When CaCO3 in R32 is calculated with HSE06, the theoretical direct band gap is 7.44 eV.

We ran PBE0 on LiBaCl3 in Imma and found that its theoretical direct band gap is 6.82 eV and its mass density is 3.45 g/cm^3.

We ran HSE06 on GaLuSeS in R3m, No. 160 and found that its theoretical direct band gap is 2.28 eV.

We ran r2SCAN+U on Mo2Au3F20 in P4/m, No. 83 and found that its theoretical direct band gap is 0.43 eV.

When ThGeTe4 in Cmc2_1, No. 36 is calculated with HSE06+D3, the theoretical direct band gap is 1.09 eV, the mass density is 7.32 g/cm^3 and the signed distance to the hull of all other phases (positive above) is 43 meV per atom.

We ran HSE06 on KPrO2 in R-3m (remark: 4f levels left out) and found that its theoretical direct band gap is 5.08 eV.

We ran HSE06 on Li3Cu2In5O10 in P2/m and found that its theoretical direct band gap is 1.96 eV.

We ran r2SCAN+rVV10 on ZnRbP in P4/nmm, No. 129 and found that its theoretical direct band gap is 0.47 eV.

When Bi2GeO5 in Cmc2_1, No. 36 is calculated with HSE06, the theoretical direct band gap is 3.87 eV. Experiment gives Bi2GeO5 (orthorhombic, Cmc21) an optical gap of 3.35 eV (powder, nanostructure, from absorption edge near 370 nm, nanosheet microflowers, UV-vis diffuse reflectance).

We ran HSE06 on Al2MgH8 in C2, No. 5 and found that its theoretical direct band gap is 4.66 eV.

We ran HSE06 on TiThBr4Cl4 in C2, No. 5 and found that its theoretical direct band gap is 3.16 eV.

We ran HSE06 on LiSi5S in P-3m1, No. 164 and found that its theoretical direct band gap is 2.04 eV.

When Hg2BrCl in I4mm, No. 107 is calculated with HSE06, the theoretical direct band gap is 3.74 eV.

We ran r²SCAN on 3R-FeAgO2 and found that its theoretical direct band gap is 0.95 eV. In experiments on FeAgO2 (R-3m), the optical gap is 1.82 eV (3-layer polytype, powder, diffuse reflectance).

When HgPb2O2F2 in C2/m, No. 12 is calculated with r2SCAN+rVV10, the theoretical direct band gap is 3.19 eV.

When TaRuNa2O6 in P2_1/c, No. 14 is calculated with r²SCAN, the theoretical direct band gap is 0.82 eV.

We ran HSE06 on β-SnS and found that its theoretical direct band gap is 1.11 eV. As measured, SnS (Pnma) has a smallest direct gap of 1.23 eV (20 K, photoreflectance).

We ran HSE06 on 2H-MoS2 in P63/mmc and found that its theoretical direct band gap is 2.12 eV.

When Na4TeI2 in R-3m, No. 166 is calculated with r2SCAN+rVV10, the theoretical direct band gap is 3.09 eV.

When In3Zn4N5F2 in I-4m2, No. 119 is calculated with r2SCAN+rVV10, the theoretical direct band gap is 0.51 eV.

When HfONH in P-42_1m, No. 113 is calculated with HSE06, the theoretical direct band gap is 4.86 eV.

We ran r²SCAN on ZrSmF7 in P2_1/c, No. 14 (remark: 4f levels left out) and found that its theoretical direct band gap is 7.09 eV.

We ran HSE06 on Cd4RbS4Cl in P3m1, No. 156 and found that its theoretical direct band gap is 2.36 eV.

We ran HSE06 on CrOF in P3m1, No. 156 and found that its theoretical direct band gap is 4.41 eV.

When KBF4 in Cmcm, No. 63 is calculated with HSE06, the theoretical direct band gap is 10.38 eV.

We ran HSE06 on SrNa2SbH in P4/mbm, No. 127 and found that its theoretical direct band gap is 0.84 eV and its theoretical SOC-corrected band gap is 0.61 eV.

We ran HSE06 on Bi2CdTe4 in R-3m and found that its theoretical direct band gap is 0.96 eV.

We ran PBE+U on VCr2O5 in P-1, No. 2 and found that its theoretical direct band gap is 0.89 eV.

We ran HSE06 on BaY2S4 in Pnma and found that its theoretical direct band gap is 2.68 eV, its mass density is 4.10 g/cm^3 and its signed distance to the hull of all other phases (positive above) is -64 meV per atom. When BaY2S4 (Pnma) is measured, the density is 4.1 g/cm³ (CaFe2O4 type, pycnometry).

When TaTeF2 in Immm is calculated with HSE06+D3, the theoretical direct band gap is 1.57 eV, the mass density is 7.32 g/cm^3 and the signed distance to the hull of all other phases (positive above) is 177 meV per atom.

We ran HSE06 on CrCuS2 in R3m, No. 160 and found that its theoretical direct band gap is 2.24 eV. In the lab, CrCuS2 (R3m) shows a smallest direct gap of 1.21 eV (nanostructure, UV-vis-NIR absorption).

When Cu2NaRbBr4 in I222, No. 23 is calculated with r²SCAN, the theoretical direct band gap is 2.92 eV.